Formula; Symmetry; Case; Theory; Result; observed
orthorhombic Tb2Ba3P4S16; Pbcn; -; revPBE+D3; "lattice constant a 18.859 Å; lattice constant b 10.151 Å; lattice constant c 12.484 Å"; a = 19.113, b = 10.261, c = 12.616 Å (293 K, diffraction, on the paper's own axes)
MgHgZn2TeSe3; Cm; +3% biaxial strain in the (001) plane; HSE06; "lattice constant a 8.649 Å; lattice constant b 8.707 Å; lattice constant c 7.248 Å; density 5.456 g/cm³; mean distance to the nearest neighbour 2.561 Å; shortest distance from Mg to its first shell of neighbours 2.581 Å"; -
orthorhombic HgGdCsSe3; Cmcm; -; r2SCAN+rVV10; "lattice constant a 4.270 Å; lattice constant b 15.812 Å; lattice constant c 11.096 Å"; a = 4.238, b = 15.73, c = 11.011 Å (153 K, diffraction, on the paper's own axes)
tetragonal FeMo2B2; P4/mbm; +2.4% biaxial strain in the (110) plane; r2SCAN; "lattice constant a 5.801 Å; lattice constant c 3.218 Å; density 8.265 g/cm³; mean distance to the nearest neighbour 2.138 Å; shortest distance from Mo to its first shell of neighbours 2.335 Å; longest distance from Mo to its first shell of neighbours 2.383 Å"; unstrained FeMo2B2 (P4/mbm): a = 5.807, c = 3.142 Å (powder), density 8.441 g/cm³